Computed values

gamma-tritin tetranitride
functional: DFT-PBEsol
isotropic shear modulus: 98.5 GPa
isotropic Young's modulus: 249 GPa
isotropic Poisson's ratio: 0.266
elastic constant C11: 264 GPa
elastic constant C12: 134 GPa
elastic constant C13: 134 GPa
observed: shear modulus 64 GPa (γ, spinel, nanoindentation)

rock-salt SmS (space group Fm-3m), 4f electrons in the valence
functional: B3LYP
isotropic shear modulus: 33.5 GPa
isotropic Young's modulus: 81.2 GPa
isotropic Poisson's ratio: 0.210
elastic constant C11: 108 GPa
elastic constant C12: 15.7 GPa
elastic constant C13: 15.7 GPa
observed: shear modulus 36.5 GPa (NaCl type, polycrystal), Young's modulus 88.18 GPa (NaCl type, polycrystal), Poisson's ratio 0.208 (NaCl type, polycrystal), C11 122 GPa, C12 11 GPa (cubic)

cubic perovskite TlMnCl3 (space group Pm-3m)
functional: vdW-DF3-opt2
isotropic shear modulus: 19.2 GPa
isotropic Young's modulus: 49.6 GPa
isotropic Poisson's ratio: 0.292
elastic constant C11: 67.8 GPa
elastic constant C12: 25.7 GPa
elastic constant C13: 25.7 GPa